{"compound": "RaSr3", "space_group": "P63/mmc", "method": "PBEsol", "V/N [Å³ per atom]": 55.3}
{"compound": "α-GeS", "method": "r2SCAN+rVV10", "V/N [Å³ per atom]": 20.9, "experimental value": "volume 20.48 Å³/atom (diffraction)"}
{"compound": "TaMo", "space_group": "Pm-3m", "method": "MACE-MPA-0 (machine-learned potential)", "V/N [Å³ per atom]": 16.9}
{"compound": "Y2BiThO4", "space_group": "P4/mmm", "method": "r2SCAN", "V/N [Å³ per atom]": 18.2}
{"compound": "wurtzite BP", "method": "PBEsol", "V/N [Å³ per atom]": 11.5, "experimental value": "BP (F-43m): volume 11.77 Å³/atom (diffraction)"}
{"compound": "hcp Li", "space_group": "P63/mmc", "method": "r2SCAN", "V/N [Å³ per atom]": 21.0, "experimental value": "volume 21.34 Å³/atom (78 K, diffraction)"}
{"compound": "dysprosium copper oxide (Dy2CuO4)", "space_group": "Cmce", "method": "PBEsol", "V/N [Å³ per atom]": 12.2}
{"compound": "SbPoI", "space_group": "P3m1", "method": "HSE06+D3", "V/N [Å³ per atom]": 34.5}